| Crystal | Symmetry | Method | Result | measured |
|---|---|---|---|---|
| skutterudite CoAs<sub>3</sub> | - | r2SCAN | net magnetic moment 0.00 μB/atom | - |
| PbHfZn<sub>2</sub>O<sub>6</sub> | #146 | PBE0@PBE | theoretical smallest direct gap 4.040 eV | - |
| CuAl2-type In<sub>2</sub>Cu | - | PBEsol | phonon-limited resistivity at 300 K 6.1 μΩ cm | - |
| CaHgPb | P63mc | PBEsol | logarithmic mean energy of the phonons that couple 6.5 meV; product of λ and the phonons' mean square energy 31 meV² | - |
| Ti<sub>2</sub>Ag<sub>2</sub>P<sub>2</sub>S<sub>11</sub> | #62 | r2SCAN+rVV10 | volume 20.6 Å³/atom | volume 20.68 Å³/atom (293 K, diffraction) |
| rhombohedral TiHgO<sub>3</sub> | #161 | r2SCAN+D4 | lowest optical vibration 67 cm⁻¹; highest vibration at Γ, with the longitudinal shift 774 cm⁻¹; total width of the hyperbolic ranges 143 cm⁻¹; lowest polar vibration 88 cm⁻¹ | - |
| BaSeO<sub>3</sub> | #160 | r2SCAN | theoretical least direct gap 3.22 eV | - |
| Pd<sub>3</sub>Ca<sub>3</sub>H<sub>2</sub> | #123 | r2SCAN | volume 16.8 Å³/atom | - |